Simulation summary

At the PBE level, rock-salt InTe shows a density of states within about 0.2 eV of the Fermi level of 0.494 states/eV per atom and a mean Fermi velocity of 9.438 10⁵ m/s.

According to LDA, B3Sb2As (space group Imm2) has a volume of 16 Å³/atom.

According to PBEsol, 2H delafossite AlCuO2 has a volume of 10 Å³/atom. When it is measured, the volume is 9.99 Å³/atom (diffraction).

At the r2SCAN, for the best-conducting or the mean polarisation level, Ta3Hg2S6 (space group P-6m2) shows an energy of the lowest plasmon for the best-conducting or the mean polarisation of 1.20 eV.

According to LDA, Al3N2As (space group P3m1) has a density of states within about 0.2 eV of the Fermi level of 0.214 states/eV per atom.

According to r2SCAN+rVV10, La4Te3 (space group I-43d) has a volume of 32 Å³/atom.

At the HSE06 level, Hg2WO8Te2 (space group C2/c) shows a theoretical least direct gap of 4.29 eV, a theoretical band gap with spin-orbit coupling of 4.25 eV, a density of 5.95 g/cm³ and an energy above competing phases of 36 meV/atom.

According to PBE0, alpha-GaN has a theoretical smallest direct gap of 3.928 eV. When it is measured, the band gap is 3.4 eV (wurtzite, optical).

At the r2SCAN level, Al2GaPN2 (space group Cm) shows a hole mass (harmonic mean over directions) of 0.378 m_e.

At the revPBE+D3(BJ) level, wurtzite InN (+4.5% equibiaxial strain in (0001), other strain components zero) shows a theoretical band gap of 0.0 eV. Experimentally, unstrained InN (P63mc) has a band gap of 0.7 eV (photoluminescence).

At the revTPSS level, LaLuO3 (space group P3m1) (+3% biaxial strain in the (0001) plane) shows a theoretical band gap of 3.7 eV. In the lab, LaLuO3 (Pnma) shows an optical gap of 5.6 eV (at an unstated temperature, on a single crystal).

According to rev-vdW-DF2, P2I2Br2 (space group P-1) has a magnetic moment of 0.0 μB/atom.

At the optB88-vdW level, SnCa (space group Cmcm) shows a theoretical band gap of 0.0 eV.

According to HSE06@PBE, Sn3N4 (space group I-43d) (remark: doubtful: a single step from semilocal orbitals may not be sound here) has a theoretical band gap of 0.8 eV. In the lab, Sn3N4 (γ, spinel, Fd-3m) shows a band gap of 1.55 eV.

According to HSE06 under pressure (with r2SCAN's cells and pressures), PaInF6 (space group Cmme) has a least direct HSE06 gap's slope with the logarithm of the volume of 4.61 eV.

At the r2SCAN level, Zr2Ir6C (space group Fm-3m) (no spin) shows a density of 17.10 g/cm³, a cohesive energy of 7.52 eV/atom and a states at Fermi level of 0.43 per eV per atom.